Task: estimate the r2SCAN meta-GGA result for Dy2AlS (Cmcm, #63).
Answer: rigidity modulus 41 GPa and E 104 GPa

Q: What does r2SCAN meta-GGA give for Y4PdAg3 (P4/mmm, #123)?
A: The unscreened Drude plasma frequency ħω_p is 5.07 eV, the lowest bare plasma energy over all polarisations is 4.93 eV, the energy of the lowest-lying plasmon is 11.39 eV, the Q_LSP (−ε′/ε″) at 633 nm is 0.67, the opaque-surface solar absorptance α_sol is 38 % and the luminous transmittance of a 10 nm thick film is 54 %.

Q: What does DFT (PBEsol) give for FeNi5Pt (Imm2, #44)?
A: The average distance from Pt to its 12 nearest neighbors is 2.583 Å.

Q: What does r2SCAN+rVV10 give for LiBiI4 (P2/m)?
A: The single-layer ionization energy (IE) is 6.59 eV, the monolayer electron affinity is 4.19 eV, the geometric thickness of one layer (without vdW radii) is 3.68 Å, the interlayer d-spacing of the bulk is 6.97 Å and the minimum interlayer atom–atom distance is 4.16 Å.

Task: estimate the r2SCAN with HSE06 band edges result for Ti_i in Ga4TiO8 (C2/m, #12) (remark: further charges may be stable).
Answer: number of unpaired electrons in the +4 charge state 0.00, number of unpaired electrons in the +3 charge state 1 and number of unpaired electrons in the +2 charge state 2

Q: What does DFT (PBEsol) give for pyrite-type SiO2 (Pa-3, #205) (1.5 GPa)?
A: The V/N is 7.3 Å³ per atom.
As measured, SiO2 (P3221) at ambient pressure has a volume of 12.55 Å³/atom (diffraction).

Task: estimate the r2SCAN meta-GGA result for TaRh6In5 (Cmmm, #65).
Answer: average partial charge on tantalum by Bader partitioning 1.52 e, average partial charge on rhodium by Bader partitioning -0.78 e and average partial charge on indium by Bader partitioning 0.63 e

Q: What does r2SCAN+rVV10 shifted to the HSE06 gap give for La3CrSe6 (Pnnm, #58)?
A: The refractive index n (λ → ∞) is 3.01, the high-frequency relative permittivity is 9.05, the 589 nm refractive index is 3.42, the birefringence Δn at long wavelengths is 0.097, the Δn(589 nm) is 0.068 and the direct absorption onset at α = 1 μm⁻¹ is 1.29 eV.

Task: estimate the r2SCAN meta-GGA result for Nb3VMn2 (P4/mmm, #123).
Answer: average partial charge on niobium by Bader partitioning 0.43 e, average partial charge on vanadium by Bader partitioning 0.19 e and average partial charge on manganese by Bader partitioning -0.74 e

Q: What does r2SCAN meta-GGA give for pyrochlore La2Hf2O7 (Fd-3m, #227)?
A: The energy above hull (E_hull) is 0.0 meV atom⁻¹, the cohesive energy is 7.53 eV per atom, the D_calc is 7.93 g cm⁻³ and the E_form (SOC) is -3.846 eV per atom.
As measured, La2Hf2O7 (Fd-3m) has a density of 7.84 g/cm³ (pyrochlore).

Q: What does r2SCAN meta-GGA give for LaNi4P2 (P42/mnm, #136)?
A: The V_zz(La) is 8.68 ×10²¹ V/m², the EFG asymmetry (La) is 0.74, the absolute value of the nuclear quadrupole coupling constant of lanthanum is 43.2 MHz, the highest ν_NQR(La) is 8.72 MHz, the V_zz(Ni) is -2.74 ×10²¹ V/m² and the EFG asymmetry (Ni) is 0.39.

Task: estimate the HSE06 hybrid DFT result for the (111) surface of Sr2CoTaO6 (Fm-3m) (ending in half a plane of Co over SrO3, from the bulk band edges).
Answer: surface electron affinity χ 1.91 eV

Q: What does r2SCAN meta-GGA give for Hf4Al3 (P6/mmm, #191)?
A: The plasma frequency is 3.5 eV, the root mean square electron velocity on the Fermi surface is 0.52 ×10⁶ m/s, the ħω_ln is 16 meV, the coupling-weighted RMS phonon energy is 19 meV, the λ⟨ω²⟩ is 73 meV² and the phonon energy at which the cumulative electron-phonon coupling λ(ω) reaches half its total is 14 meV.

Task: estimate the r2SCAN+SOC result for Ba2ScO3 (Immm, #71) (+1.5% strain along the [001] axis, no transverse cell relaxation).
Answer: density of states N(E) averaged over approximately E_F ± 0.2 eV 0.122 states/eV per atom, E_strain 2.033 meV atom⁻¹ and axial stress under uniaxial loading (tensile positive) 2.268 GPa

Q: What does r2SCAN meta-GGA give for NdZnGa (P63mc)?
A: The D_calc is 7.11 g cm⁻³, the signed distance to the hull of all other phases (positive above) is -35 meV atom⁻¹ and the D(E_F) is 0.11 per eV per atom.

Q: What does r2SCAN+rVV10 give for Rb3Ce2ThS6 (C2/m, #12)?
A: The Ce-5d N(E_F) per eV per Ce atom is 0.81, the Ce-4f N(E_F) per eV per Ce atom is 1.93, the Th-6d N(E_F) per eV per Th atom is 0.80, the Th-5f N(E_F) per eV per Th atom is 0.25 and the S-3p N(E_F) per eV per S atom is 0.046.

Task: estimate the r2SCAN meta-GGA result for ordered YTe0.25S0.75 (P63/mmc, #194).
Answer: spectral width of the indefinite-permittivity range 0.00 eV and average imaginary part of the interband relative permittivity (800–2500 nm) 37

Task: estimate the HSE06 hybrid DFT result for Mg5Te4S (I-4m2).
Answer: high-frequency relative permittivity 4.83, refr. index 2.20, n_max − n_min 0.013, electronic zero-frequency reflectivity R(0) 0.140 and electronic polarisability 41.3 Å³ per formula unit

Task: estimate the MACE-MPA-0 (machine-learned potential) result for Sc2AgZn (Pmma, #51) (+1.5% equibiaxial strain in (001)).
Answer: E_strain 3.733 meV atom⁻¹ and average in-plane stress (σ_xx + σ_yy)/2 (tensile > 0) 1.976 GPa

Q: What does HSE06 hybrid DFT give for a (001)-oriented BaCaSn surface (Pnma, #62) (4.8 Å thick film)?
A: The mean nearest-neighbour distance is 3.232 Å, the height difference between the highest and lowest nuclei in the film is 3.167 Å and the minimum nearest-neighbour distance is 3.143 Å.

Task: estimate the r2SCAN with HSE06 band edges result for Al on Si's site in CuInSiS4 (I-4).
Answer: number of unpaired electrons in the 0 charge state 1 and number of unpaired electrons in the -1 charge state 0.00

Q: What does r2SCAN+rVV10 give for Rb6Au3IBr2 (C2/m, #12)?
A: The average partial charge on rubidium by Bader partitioning is 0.81 e, the average partial charge on gold by Bader partitioning is -0.79 e, the average partial charge on iodine by Bader partitioning is -0.80 e and the average partial charge on bromine by Bader partitioning is -0.84 e.

Q: What does HSE06 hybrid DFT give for C15H16N2O3S (P-1, #2)?
A: The calculated direct gap E_g^dir is 3.75 eV and the calculated SOC-corrected band gap is 3.73 eV.

Task: estimate the r2SCAN meta-GGA result for Cu4AgAu3 (I4/mmm, #139).
Answer: average partial charge on copper by Bader partitioning 0.31 e, average partial charge on silver by Bader partitioning 0.02 e and average partial charge on gold by Bader partitioning -0.41 e

Task: estimate the r2SCAN meta-GGA result for TaRhPt4 (C2/m, #12).
Answer: elastic modulus c11 436 GPa, elastic modulus c12 210 GPa, elastic modulus c13 192 GPa, elastic modulus c22 420 GPa, elastic modulus c23 196 GPa and elastic modulus c33 472 GPa

Q: What does r2SCAN meta-GGA give for Na2PaS3 (C2/m, #12)?
A: The magnetization M is 0.00 μ_B/atom.

Q: What does r2SCAN meta-GGA give for CoNi3Si8 (P4/mmm, #123)?
A: The enthalpy of formation is -0.40 eV per atom.

Task: estimate the r2SCAN meta-GGA result for Y2Ni3IrGa4 (P-4m2).
Answer: V/N 16.4 Å³ per atom

Task: estimate the BEEF-vdW result for Fe2CrCSn (P4/mmm, #123).
Answer: density of states N(E) averaged over approximately E_F ± 0.4 eV 0.842 states/eV per atom, spin polarization near the Fermi level -22.64 % and maximum site-projected spin moment 1.378 μ_B

Task: estimate the r2SCAN with spin–orbit coupling result for Hf4Co3Ni (R-3m, #166).
Answer: magnetocrystalline anisotropy energy per unit volume 0.77 MJ/m³, magnetic anisotropy ΔE 0.15 meV per magnetic atom and spin magnetisation 0.17 T

Task: estimate the HSE06 hybrid DFT result for ZrSi5Ge6 (C222, #21).
Answer: calculated E_g^dir 0.933 eV

Q: What does r2SCAN with HSE06 band edges give for Ge vacancy in Mg2SnGeN4 (Pmn21)?
A: The ZPL (h⁺ capture at q = +1) is 1.42 eV, the reorganisation energy λ for hole capture by a centre of charge +1 is 0.49 eV, the mean phonon energy of the q → q + 1 hole-capture transition with q = +1 is 75 meV, the lower bound on the Huang–Rhys factor S for hole capture in charge state +1 is 6.6, the classical activation barrier to radiationless hole capture at a centre of charge +1 is 0.44 eV and the PL band maximum ħω_max for radiative capture of a VBM hole in charge state +1 is 0.93 eV.